Calculations on cubic FeGePa (space group F-43m, cubic) with r2SCAN yield a volume of 19.1 Å³ per atom.

Calculations on CdCu2SiSe4 (space group I-42m) with r2SCAN yield a volume of 22.4 Å³ per atom.

Calculations on orthorhombic Cu2Ni2SeTe5 (space group Pmmn, orthorhombic) with r2SCAN yield a volume of 23.1 Å³ per atom.

Calculations on orthorhombic IrPtSi2 (space group Pmc21, orthorhombic) (3 + 3 superlattice) with PBEsol yield a volume of 14.5 Å³ per atom.

Calculations on hexagonal AsGaHRb (space group P63mc, hexagonal) with PET-OMAD-S (machine-learned potential) yield a volume of 22.6 Å³ per atom.

Calculations on rhombohedral Hf18Si17Ti19 (space group R3m, rhombohedral) with r2SCAN yield a volume of 17.2 Å³ per atom.

With PBEsol, we obtain for tetragonal O2PbZr2 (space group I4/mmm, tetragonal) a volume of 15.9 Å³ per atom.

With r2SCAN, we obtain for cubic MgNiRuSc (space group F-43m, cubic) a volume of 15.1 Å³ per atom.

With r²SCAN+rVV10, we obtain for FrOsF6 (space group R-3) a volume of 17.6 Å³ per atom.

Calculations on TaPt3 (space group P21/m) with r2SCAN yield a volume of 15.6 Å³ per atom. In experiments on TaPt3 (P21/m), the volume is 15.35 Å³/atom (diffraction).

Calculations on orthorhombic CdHg4S2Se3 (space group Imm2, orthorhombic) with PET-MAD-S 1.6 (machine-learned potential) yield a volume of 28.1 Å³ per atom.

With r2SCAN, we obtain for antiperovskite NTi3Tl a volume of 14.9 Å³ per atom.